First-principles data

According to r²SCAN, MoNb2Se (space group P4/nmm) has a volume of 18.6 Å³/atom. At the r²SCAN+rVV10 level, Sc2Te2Se (space group R-3m) shows a volume of 27.5 Å³/atom. According to r²SCAN, Sn3NiBa2 (space group Fmmm) has a volume of 32.4 Å³/atom. At the r²SCAN+rVV10 level, HgH2F3 (space group P21/m) shows a volume of 11.7 Å³/atom. At the r²SCAN level, Ru8Mn4SbAs3 (space group Pm-3m) (-2.25% [001] uniaxial strain) shows a volume of 13.8 Å³/atom. At the r²SCAN level, AlYLa2O (space group P4/mmm) shows a volume of 24.2 Å³/atom. At the r²SCAN level, RhRuTaGe (space group I-4m2) shows a volume of 14.7 Å³/atom. According to r²SCAN+rVV10, molybdenum monosulfide (space group Pnma) has a volume of 17.0 Å³/atom. At the r²SCAN+rVV10 level, FrKMnF5 (space group Pmmm) shows a volume of 19.1 Å³/atom. According to r²SCAN, AuMgSb (space group P6_3mc) has a volume of 22.7 Å³/atom. According to HSE06+D3, C12H8O2S (space group C2/c) has a volume of 10.5 Å³/atom. Experimentally, it has a volume of 10.61 Å³/atom (173 K, diffraction). According to r²SCAN, CoCaB14 (space group Imma) has a volume of 7.9 Å³/atom. At the HSE level, FeBaTeO6 (space group P312) shows a volume of 14.4 Å³/atom. At the r²SCAN level, RuMoTaW (space group P4mm) shows a volume of 15.7 Å³/atom. According to MACE-MPA-0 (machine-learned potential), 2H delafossite copper gallium oxide has a volume of 11.5 Å³/atom. In the lab, CuGaO2 (R-3m) shows a volume of 11.32 Å³/atom (diffraction). According to r²SCAN, barium nitride hydride (space group R-3m) has a volume of 24.0 Å³/atom. In the lab, it shows a volume of 23.97 Å³/atom (293 K, diffraction). At the r²SCAN level, Bi2TbO4Cl (space group P4/mmm) shows a volume of 16.8 Å³/atom. Experiment gives Bi2TbO4Cl (P4/mmm) a volume of 16.63 Å³/atom (diffraction). At the r²SCAN+U level, NpCsI4 (space group C2/c) shows a volume of 53.2 Å³/atom. According to PET-OMat-S (machine-learned potential), W4Nb2TaMo (space group C2/m) has a volume of 16.8 Å³/atom. At the r²SCAN level, TaAsS (space group P4/nmm) shows a volume of 17.3 Å³/atom. At the r²SCAN+rVV10 level, Ba4P2O (space group Cmce) shows a volume of 31.4 Å³/atom. According to r²SCAN, AlInZn3O6 (space group R3m) has a volume of 11.4 Å³/atom. According to GFN1-xTB (tight binding), GeSi4C5 (space group P3m1) has a volume of 11.5 Å³/atom. At the GGA-PBEsol level, marcasite FeTe2 (space group Pnnm) shows a volume of 20.4 Å³/atom. When FeTe2 (Pnnm) is measured, the volume is 21.44 Å³/atom (diffraction).